crystal & method & average volume per atom [Å³ per atom] & observed \\
\hline
B1 AgF & LDA & 14 & volume = 14.89 Å³/atom (diffraction) \\